Computed values

Within PBE, the zirconium titanium nitride ZrTiN (Pmn2_1) is found to have a bulk modulus of 183 GPa.

A nanosheet of hafnium ditelluride (HfTe2) (P6_3mc) (2-layer slab) was studied in PBE+D3(BJ), where its mean distance to the nearest neighbour equals 2.875 Å, its height between the outermost atoms equals 10.36 Å and its mean spacing of the layers equals 6.759 Å.

The (111) surface of ZrAu2Zn (Fm-3m) was studied in r2SCAN+rVV10, where its surface energy equals 1.62 J/m².

Experiment gives Al2SiO5 (phase not stated) a density of 3.145 g/cm³. Al2SiO5 (Imm2) was studied in r²SCAN, where its density equals 2.35 g/cm³.

Within PBEsol, ordered Sn0.25Ge0.75O2 (P2) is found to have a mean electronic relative permittivity of 4.671 and a long-wavelength refractive index (mean over directions) of 2.161.

In the lab, AlSb (F-43m) shows a volume of 28.86 Å³/atom (diffraction). Within SCAN, aluminum antimonide (AlSb) is found to have a volume of 29.4 Å³ per atom.

Within r²SCAN, RbAlSe2O8 (C2/m) is found to have an electronic permittivity by r2SCAN of 2.44.

Within PBEsol, C54 titanium disilicide (uniaxially strained by -0.75% along [010]) is found to have an electron-phonon coupling constant λ of 0.268 and an electrons' mean free path at 300 K of 12.65 nm.

PNH3Cl3 (Cm) was studied in r2SCAN+D4, where its calculated least direct gap equals 3.60 eV.

Within r²SCAN, Eu2Pd4CuAu (P4/mmm) is found to have a density of 11.42 g/cm³, an energy above competing phases of 104 meV/atom, a cohesive energy of 4.03 eV/atom and a states at Fermi level of 1.21 per eV per atom.

Within linear response in PBEsol, MgTlIn2 intermetallic (P4/mmm) is found to have an electron-phonon coupling λ of 0.71.

When CdTe (F-43m) at ambient pressure is measured, the shear modulus is 14 GPa (polycrystal, 298 K) and the C11 is 53.8 GPa (single crystal, 300 K). When CdTe (cubic, F-43m) at ambient pressure is measured, the C12 is 36.5 GPa (single crystal, 300 K, ultrasonic or resonance frequency). When CdTe (zincblende, F-43m) at ambient pressure is measured, the hole mass is 0.66 m_e and the Young's modulus is 37 GPa. Within PBEsol, cadmium telluride (CdTe) (under 1 GPa) is found to have a hole mass (harmonic mean over directions) of 0.144 m_e, a shear modulus (Hill average) of 13.65 GPa, a Young's modulus (Hill average) of 37.27 GPa, an elastic constant C11 of 56.89 GPa and an elastic constant C12 of 40.72 GPa.

Within PBE, LiGdSn2 intermetallic (Cmcm) is found to have a density of 6.92 g/cm³, an energy above competing phases of 64 meV/atom, a cohesive energy of 3.41 eV/atom and a states at Fermi level of 0.59 per eV per atom.

the cesium calcium yttrium bromide Cs2CaYBr6 (P-3m1) was studied in r2SCAN+rVV10, where its formation energy equals -2.08 eV per atom.

Experimentally, K2Cd(SeO4)2·2H2O (P-1) has a volume of 13.14 Å³/atom (diffraction). K2Cd(SeO4)2·2H2O (P-1) was studied in r2SCAN+rVV10, where its volume equals 12.7 Å³ per atom.

the vanadium gallium nitride V3GaN (Cmcm) was studied in r²SCAN, where its density equals 6.64 g/cm³, its energy above competing phases equals 4 meV/atom, its cohesive energy equals 5.10 eV/atom and its states at Fermi level equals 0.49 per eV per atom.

the cadmium copper oxide CdCuO2 (P4/mmm) (at the lattice parameters of CaCuO2) was studied in AM05, where its density of states within about 0.2 eV of the Fermi level equals 0.198 states/eV per atom and its mean Fermi velocity equals 5.997 10⁵ m/s.

the titanium tungsten aluminum carbide Ti3WAl2C2 (P3m1) was studied in WC, where its calculated band gap equals 0.00 eV.

Within r²SCAN, Mo3BaO3N2 (P-4m2) is found to have a volume of 12.5 Å³ per atom.

Within PBEsol, Sc3Rh2Au (P-3m1) is found to have a bulk modulus of 138 GPa.

Within the RPA on the volume (on PBEsol's orbitals), the sodium copper cobalt oxide NaCuCo2O4 (P-3m1) is found to have a volume by the RPA of 9.84 Å³ per atom.

Within r²SCAN, Fe3TiS4 (P-43m) is found to have a density of 3.47 g/cm³ and a cohesive energy of 4.58 eV/atom.

Within r²SCAN, the indium vanadium fluoride InVF3 (R-3) is found to have a volume of 17.2 Å³ per atom.

Experiment gives B2O3 (P3121) a volume of 9.05 Å³/atom (diffraction). Within r²SCAN, boron oxide (B2O3) (C2) is found to have a volume of 23.6 Å³ per atom.